an optimally tuned hybrid with spin-orbit coupling gives cubic TlBa$_2$NbO$_6$ in Fm-3m a calculated E$_g$ of 4.01 eV.

rev-vdW-DF2 predicts that a free-standing 2D crystal of MgSiS$_3$ (bilayer, parallel stacking, S over S) has a calculated E$_g$ of 0.00 eV.

GW (G0W0 from LDA) predicts that zincblende GaAs in F-43m has a calculated E$_g$ of 0.99 eV. In the lab, GaAs (F-43m) shows a band gap of 1.42 eV (zincblende, 300 K, spectroscopic ellipsometry).

HSE06 predicts that trigonal Cs$_3$LaF$_6$ in P-31c has a calculated E$_g$ of 7.73 eV.

HSE06 predicts that InAlO3 in R3m has a calculated E$_g$ of 3.94 eV.

r2SCAN predicts that cubic Li$_2$MgV$_3$O$_8$ in P4$_3$32 has a calculated E$_g$ of 0.67 eV.

r²SCAN+rVV10 gives Pb(OH)Cl in Pnma a calculated E$_g$ of 3.79 eV.

HSE06 gives tetragonal HgSe in P4$_2$/n a calculated E$_g$ of 1.95 eV. When HgSe (F-43m) is measured, the band gap is 0.0 eV (zero-gap material).